Computed values

formula  symmetry  theory  result  expt.
NaLi₃FeH₆  No. 166  r²SCAN shifted to the HSE06 gap  index of refraction at 589 nm for light polarized perpendicular to the c-axis 1.82; refractive index n in the crystallographic c direction at λ = 589 nm 1.81  -
double perovskite Sm₂MgIrO₆  -  r²SCAN shifted to the HSE06 gap  principal refractive index at 589 nm (axis nearly normal to the ab plane) 1.12; n (E ∥ b, λ = 589 nm) 1.19; refractive index at 589 nm in a direction 8° from the a axis 1.54  -
SrAgScTe₃  No. 11  r²SCAN+rVV10 shifted to the HSE06 gap  refractive index at 589 nm in a direction 34° from the a axis 3.36; n (E ∥ b, λ = 589 nm) 3.60; refractive index at 49° from [001] at a wavelength of 589 nm 3.74  -
Ba₅Pt₂O₉  No. 150  r²SCAN shifted to the HSE06 gap  index of refraction at 589 nm for light polarized perpendicular to the c-axis 2.15; refractive index n in the crystallographic c direction at λ = 589 nm 2.26  -
SrLaGaO₄ (strontium lanthanum gallate)  No. 107  r²SCAN shifted to the HSE06 gap  index of refraction at 589 nm for light polarized perpendicular to the c-axis 2.00; refractive index n in the crystallographic c direction at λ = 589 nm 2.04  SrLaGaO4 (alloy, I4/mmm): refractive index = 2.0189 (in the basal plane, ellipsometry at 488 nm), refractive index = 2.053 (along c, ellipsometry at 488 nm)
KScGeS₄  No. 11  r²SCAN+rVV10 shifted to the HSE06 gap  principal refractive index at 589 nm (axis nearly normal to the ab plane) 2.31; n (E ∥ b, λ = 589 nm) 2.37; refractive index at 589 nm in a direction 9° from the a axis 2.49  -
Eu(SH)Br  No. 186  r²SCAN+rVV10 shifted to the HSE06 gap  index of refraction at 589 nm for light polarized perpendicular to the c-axis 2.00; refractive index n in the crystallographic c direction at λ = 589 nm 1.87  -
Hg₃AsI₃  No. 6  r²SCAN+rVV10 shifted to the HSE06 gap  n (E ∥ b, λ = 589 nm) 2.98; refractive index at 50° from [001] at a wavelength of 589 nm 3.07; refractive index at 589 nm in a direction 39° from the a axis 3.13  -
Rb₂Na₂HgAs₂  No. 166  r²SCAN+rVV10 shifted to the HSE06 gap  index of refraction at 589 nm for light polarized perpendicular to the c-axis 2.55; refractive index n in the crystallographic c direction at λ = 589 nm 3.61  -
CdZnSeS  No. 156  r²SCAN shifted to the HSE06 gap  index of refraction at 589 nm for light polarized perpendicular to the c-axis 2.51; refractive index n in the crystallographic c direction at λ = 589 nm 2.66  -
Cs₂Pt (cesium platinide)  No. 194  r²SCAN shifted to the HSE06 gap  index of refraction at 589 nm for light polarized perpendicular to the c-axis 3.10; refractive index n in the crystallographic c direction at λ = 589 nm 3.07  -
lanthanum ytterbium oxide perovskite  -  r²SCAN shifted to the HSE06 gap  refractive index n along [100] at λ = 589 nm 1.90; n (E ∥ b, λ = 589 nm) 1.86; refractive index n in the crystallographic c direction at λ = 589 nm 1.91  -
KCrVBr₆  No. 163  r²SCAN+U+rVV10 shifted to the HSE06 gap  index of refraction at 589 nm for light polarized perpendicular to the c-axis 1.30; refractive index n in the crystallographic c direction at λ = 589 nm 1.83  -
RbSrBeCl₅  No. 15  r²SCAN+rVV10 shifted to the HSE06 gap  n(589 nm) nearly ⊥ bc 1.61; refractive index at 6° from [001] at a wavelength of 589 nm 1.62; n (E ∥ b, λ = 589 nm) 1.63  -
NbS₂I₂  No. 2  r²SCAN+rVV10 shifted to the HSE06 gap  refractive index at 17° from [001] at a wavelength of 589 nm 2.57; refractive index at 589 nm in a direction 29° from the a axis 2.86; RI at 589 nm (vibration direction 58° from b) 2.90  -
ZnWO₃F₂  No. 63  r²SCAN shifted to the HSE06 gap  refractive index n along [100] at λ = 589 nm 1.98; n (E ∥ b, λ = 589 nm) 1.88; refractive index n in the crystallographic c direction at λ = 589 nm 1.97  -
BaCrAsO₆  No. 149  r²SCAN+U shifted to the HSE06 gap  index of refraction at 589 nm for light polarized perpendicular to the c-axis 2.29; refractive index n in the crystallographic c direction at λ = 589 nm 2.15  -
TlInAl₂Br₈  No. 148  r²SCAN+rVV10 shifted to the HSE06 gap  index of refraction at 589 nm for light polarized perpendicular to the c-axis 1.97; refractive index n in the crystallographic c direction at λ = 589 nm 1.98  -
KPt₃AlO₈  No. 8  r²SCAN shifted to the HSE06 gap  refractive index n in the crystallographic c direction at λ = 589 nm 2.36; refractive index at 589 nm normal to the bc plane 2.54; n (E ∥ b, λ = 589 nm) 2.57  -
CsY10C4I18  P-1  r²SCAN+rVV10 shifted to the HSE06 gap  refractive index at 56° from [001] at a wavelength of 589 nm 2.39; refractive index at 589 nm in a direction 18° from the a axis 2.61; refractive index at 37° from [001] at a wavelength of 589 nm 2.75  -
SrAlB₃O₆F₂  No. 14  r²SCAN shifted to the HSE06 gap  refractive index at 16° from [001] at a wavelength of 589 nm 1.50; n (E ∥ b, λ = 589 nm) 1.57; refractive index at 589 nm in a direction 36° from the a axis 1.59  -
CaMn₂SnO₆  No. 146  r²SCAN+U shifted to the HSE06 gap  index of refraction at 589 nm for light polarized perpendicular to the c-axis 3.24; refractive index n in the crystallographic c direction at λ = 589 nm 3.37  -
C₁₇H₁₄O₃  No. 36  r²SCAN+rVV10 shifted to the HSE06 gap  refractive index n along [100] at λ = 589 nm 2.14; n (E ∥ b, λ = 589 nm) 1.95; refractive index n in the crystallographic c direction at λ = 589 nm 1.61  -
Rb₂GeTeO₆  No. 146  r²SCAN shifted to the HSE06 gap  index of refraction at 589 nm for light polarized perpendicular to the c-axis 1.79; refractive index n in the crystallographic c direction at λ = 589 nm 1.76  -